Simulation summary

Task: estimate the DFT-r2SCAN result for Mo6W5V (Immm).
Answer: mean interband ε2 from 800 to 2500 nm 27

Q: What does DFT-PBEsol give for In2Ni3Se2 shandite?
A: The lattice constant a is 5.349 Å, the lattice constant c is 14.08 Å, the density is 8.047 g/cm³, the mean distance to the nearest neighbour is 2.405 Å, the shortest distance from Ni to its first shell of neighbours is 2.270 Å and the longest distance from Ni to its first shell of neighbours is 2.270 Å.
Experimentally, it has a = 5.43, c = 14.24 Å (295 K, powder XRD).

Q: What does DFT-r2SCAN give for Ga8Ni4Sr (I4/mmm)?
A: The field gradient Vzz (Sr) is 3.59 ×10²¹ V/m², the field gradient's asymmetry (Sr) is 0.00, the quadrupole coupling size (Sr) is 26.5 MHz, the highest NQR line (Sr) is 4.41 MHz, the field gradient Vzz (Ni) is -2.69 ×10²¹ V/m² and the field gradient's asymmetry (Ni) is 0.32.

Q: What does HSE12 give for a (110)-oriented Co5Fe surface (P4/mmm) (10.4 Å film)?
A: The magnetic moment is 2.17 μB/atom.

Q: What does r2SCAN+rVV10 give for Rb3As2Br6Cl3 (P-3m1)?
A: The mean Bader charge (Rb) is 0.88 e, the mean Bader charge (As) is 1.14 e, the mean Bader charge (Br) is -0.49 e and the mean Bader charge (Cl) is -0.66 e.

Q: What does SCAN+rVV10 give for P substituting for B (site 2 of 3) in Mg2Al3B10 (P6/mmm) (2.5% P)?
A: The density of states within about 0.4 eV of the Fermi level is 0.097 states/eV per atom.

Task: estimate the PBEsol+DMFT result for MoWSe4 (Cmm2).
Answer: largest lasting moment of a d shell in the paramagnet 0.000 μB and largest instantaneous moment of a d shell 1.751 μB

Task: estimate the DFT-r2SCAN result for CuIrZr4 (I422).
Answer: resistivity times mean free path along worst axis 19.6 ×10⁻¹⁶ Ω m²

Q: What does r2SCAN+rVV10 give for Tl3KCs4Br8 (R-3m)?
A: The nearest neighbours (K–Br) is 3.31 Å, the nearest neighbours (Tl–Br) is 3.34 Å and the nearest neighbours (Cs–Br) is 3.56 Å.

Q: What does DFT-r2SCAN give for Al3Au5 (P4/mmm)?
A: The calculated band gap is 0.00 eV.

Q: What does DFT-HSE06 give for V on Be's site in Be4Te3Se (P-4m2) (site 2g at 0 0.5 0.61)?
A: The transition level above valence band (+1/0) is 0.38 eV, the transition level below conduction band (+1/0) is 2.25 eV, the transition level above valence band (0/-1) is 2.42 eV and the transition level below conduction band (0/-1) is 0.20 eV.

Q: What does DFT-r2SCAN give for Mo3W2Ta3 (Pmmm)?
A: The volume is 16.4 Å³/atom.

Task: estimate the r2SCAN+rVV10 result for amorphous Hf0.55Si0.36Ta0.09O2.045 (remark: a learned potential made the glass; this method failed its lab check; its conductivities tend to be low).
Answer: Allen-Feldman thermal conductivity (600 K) 0.718 W/(m K)

Task: estimate the PET-OMat (a learned potential that was trained on PBE), at its own relaxed structure and not DFT's result for Au2Er (I4/mmm).
Answer: formation energy -0.90 eV/atom

Task: estimate the r2SCAN+rVV10 result for amorphous ZrBaOxNy (Zr:Ba = 85:15, O:N = 80:20) (remark: a learned potential made the glass).
Answer: mean Born charge (Ba) 2.92 e, mean Born charge (N) -3.24 e, mean Born charge (O) -2.64 e and mean Born charge (Zr) 4.95 e

Q: What does r2SCAN+SOC give for electrons in AlSrLiF6 (P-31c)?
A: The highest power factor over relaxation time (300 K) is 3.1 ×10¹⁰ W/(m K² s) and the highest power factor over relaxation time (900 K) is 17 ×10¹⁰ W/(m K² s).